Simulation summary

KAg$_3$S$_2$ in P$\bar{3}$m1, trigonal, element: K by r²SCAN, harmonic, at constant volume → harmonic heat capacity at 298 K by r2SCAN 141.6 J/(mol K)
CsCl-type ErMg by PBEsol, quasi-harmonic to first order, at constant pressure, with the electrons' part, if any → heat capacity at constant pressure at 300 K by PBEsol 50.0 J/(mol K)
fcc Ir by DFT-PBEsol → mean linear thermal expansion coefficient at 300 K 6.086 10⁻⁶/K, mean Grüneisen parameter at 300 K 2.469, heat capacity at constant pressure at 300 K 24.86 J/(mol K), entropy at 298.15 K 35.01 J/(mol K) [measured: linear thermal expansion coefficient = 6.5 10⁻⁶/K (273 to 373 K), Grüneisen parameter = 1.97, heat capacity = 25.2 J/(mol K) (273 to 373 K, mean over 0-100 C), standard entropy = 35.5 J/(mol K) (298.15 K, evaluated compilation)]
CsRbNa2(O2)2 in P-3m1, temperature: 300 by PET-MAD, anharmonic (SCPH), at 300 K (on a structure that the potential relaxed and DFT didn't) → volume at 300 K by SCPH in a learned potential 17.91 Å³ per atom, vibrational entropy at 300 K by SCPH in a learned potential 242.4 J/(mol K)
Ga$_2$PBi in I$\bar{4}$2d, tetragonal by PET-OMAD-S (machine-learned potential) → lowest optical phonon at the zone centre (negative if imaginary) 46.32 cm⁻¹, mean linear thermal expansion coefficient at 300 K 6.811 10⁻⁶/K, mean Grüneisen parameter at 300 K 0.725, heat capacity at constant pressure at 300 K 93.24 J/(mol K), entropy at 298.15 K 146.96 J/(mol K)
BaLa$_{12}$Ru$_4$ in Im$\bar{3}$, cubic by a learned potential, quasi-harmonic to first order, at constant pressure, on a structure that the potential relaxed and DFT didn't → heat capacity at constant pressure at 300 K by a learned potential 420 J/(mol K)
ScNi$_2$Al$_3$ in P6/mmm, hexagonal, element: Sc by r²SCAN, harmonic, at constant volume → harmonic heat capacity at 298 K by r2SCAN 132.6 J/(mol K)
ilmenite-type MgGeO$_3$, at 4 GPa by PET-OMAD-S (machine-learned potential) → lowest optical phonon at the zone centre (negative if imaginary) 199.1 cm⁻¹, mean linear thermal expansion coefficient at 300 K 6.811 10⁻⁶/K, mean Grüneisen parameter at 300 K 1.258, heat capacity at constant pressure at 300 K 89.20 J/(mol K), entropy at 298.15 K 69.75 J/(mol K) [measured: MgGeO3 (R-3) at ambient pressure: linear thermal expansion coefficient = 7.77 10⁻⁶/K (333 K, X-ray powder diffraction); MgGeO3 (phase not stated) at ambient pressure: standard entropy = 70.5 J/(mol K) (298 K)]
LiHF$_2$ in R$\bar{3}$m, rhombohedral by PET-OMAD-S (machine-learned potential) → entropy at 298.15 K 67.68 J/(mol K) [measured: standard entropy = 71.12 J/(mol K) (298.15 K, National Bureau of Standards evaluation of calorimetric data)]
Li$_2$NiP$_2$ in I$\bar{4}$m2, tetragonal by PBEsol, harmonic, at constant volume → harmonic heat capacity at 298 K by PBEsol 104.5 J/(mol K)
rhombohedral LaOF in R-3m by DFT-PBEsol → lowest optical phonon at the zone centre (negative if imaginary) 101.9 cm⁻¹, mean linear thermal expansion coefficient at 300 K 11.97 10⁻⁶/K, mean Grüneisen parameter at 300 K 1.854, heat capacity at constant pressure at 300 K 66.42 J/(mol K), entropy at 298.15 K 74.07 J/(mol K)
Sr$_4$Sn$_3$VO$_{12}$ in P2$_1$, monoclinic by a learned potential, harmonic, on a structure that the potential relaxed and DFT didn't → ratio of the lowest phonon gap's upper edge to its lower (1 if there is no gap) by a learned potential 1.04, zero-point energy by a learned potential 60.9 meV per atom, vibrational entropy at 298 K by a learned potential 434 J/(mol K)
YSbF$_6$ in Pm, monoclinic by a learned potential, harmonic, on a structure that the potential relaxed and DFT didn't → ratio of the lowest phonon gap's upper edge to its lower (1 if there is no gap) by a learned potential 1, zero-point energy by a learned potential 48.2 meV per atom, vibrational entropy at 298 K by a learned potential 198.4 J/(mol K)
BaAl$_4$ in Fmmm, orthorhombic by DFT-PBEsol (remark: doubtful: differences from other cells or methods may come from unequal k-meshes, smearings or other settings) → mean linear thermal expansion coefficient at 300 K 13.82 10⁻⁶/K, mean Grüneisen parameter at 300 K 1.365, heat capacity at constant pressure at 300 K 116.35 J/(mol K), entropy at 298.15 K 151.90 J/(mol K)
Dy$_2$Tl$_5$In in I4/mmm, tetragonal by PBEsol, quasi-harmonic to first order, at constant pressure, with the electrons' part, if any → heat capacity at constant pressure at 300 K by PBEsol 208.0 J/(mol K)
half-Heusler LuAuSn, element: Au by PBEsol, harmonic, at constant volume → harmonic heat capacity at 298 K by PBEsol 72.9 J/(mol K)
RbPtTl4Te2 in P4/mmm, element: Rb by PET-MAD, harmonic (on a structure that the potential relaxed and DFT didn't) → ratio of the lowest phonon gap's upper edge to its lower (1 if there is no gap) by a learned potential 1, zero-point energy by a learned potential 12.7 meV per atom, vibrational entropy at 298 K by a learned potential 444.0 J/(mol K), harmonic heat capacity at 298 K by a learned potential 197.6 J/(mol K), mean frequency of Rb's vibrations by a learned potential 48 cm⁻¹, root-mean-square displacement of Rb along one axis at 298 K by a learned potential 0.210 Å
Li3Ge in Fm-3m by r²SCAN, harmonic, at constant volume → harmonic heat capacity at 298 K by r2SCAN 85.6 J/(mol K)
Ba$_3$Rh$_5$In in P$\bar{3}$m1, trigonal by PET-OMAD, quasi-harmonic to first order, at constant pressure (on a structure that the potential relaxed and DFT didn't) → heat capacity at constant pressure at 300 K by a learned potential 229.5 J/(mol K)
DyCd2In in P4/mmm by PBEsol, quasi-harmonic to first order, at constant pressure, with the electrons' part, if any → heat capacity at constant pressure at 300 K by PBEsol 102.8 J/(mol K)
RbNaZn$_2$P$_2$ in Pmma, orthorhombic, element: Na by PET-MAD, harmonic (on a structure that the potential relaxed and DFT didn't) → ratio of the lowest phonon gap's upper edge to its lower (1 if there is no gap) by a learned potential 1.39, zero-point energy by a learned potential 31.0 meV per atom, vibrational entropy at 298 K by a learned potential 213.0 J/(mol K), harmonic heat capacity at 298 K by a learned potential 139.8 J/(mol K), mean frequency of Na's vibrations by a learned potential 103 cm⁻¹, root-mean-square displacement of Na along one axis at 298 K by a learned potential 0.197 Å
hcp Y in P63/mmc, at 2 GPa by DFT-PBEsol → lowest optical phonon at the zone centre (negative if imaginary) 88.57 cm⁻¹, mean linear thermal expansion coefficient at 300 K 5.499 10⁻⁶/K, mean Grüneisen parameter at 300 K 0.548, heat capacity at constant pressure at 300 K 25.63 J/(mol K), entropy at 298.15 K 43.78 J/(mol K) [measured: Y (P63/mmc) at ambient pressure: linear thermal expansion coefficient = 10.8 10⁻⁶/K (mean coefficient), Grüneisen parameter = 1; Y (hcp, P63/mmc) at ambient pressure: heat capacity = 6.5 cal/(mol K) (298 K); Y (α, P63/mmc) at ambient pressure: standard entropy = 44.4 J/(mol K) (298 K)]
Bi$_3$CdO$_5$I in P2$_1$, monoclinic by a learned potential, harmonic, on a structure that the potential relaxed and DFT didn't → ratio of the lowest phonon gap's upper edge to its lower (1 if there is no gap) by a learned potential 1, zero-point energy by a learned potential 43.5 meV per atom, vibrational entropy at 298 K by a learned potential 319 J/(mol K)
Ir5Zn2AlB2 in P4/mbm by a learned potential, quasi-harmonic to first order, at constant pressure, on a structure that the potential relaxed and DFT didn't → heat capacity at constant pressure at 300 K by a learned potential 222 J/(mol K)